When Cu3GeS4 (C2/c) is measured, the volume is 28.57 Å³/atom (296 K, diffraction). According to MACE-MPA-0 (machine-learned potential), Cu3GeS4 in Pmn21 has a volume of 18.5 Å³/atom.
At the DFT-r2SCAN level, Y8SiSe3S4 in R-3m shows an absorption of a small sphere in water (400 to 700 nm) of 33 μm²/μm³ and an absorption of a small sphere in water (700 to 1350 nm) of 14 μm²/μm³.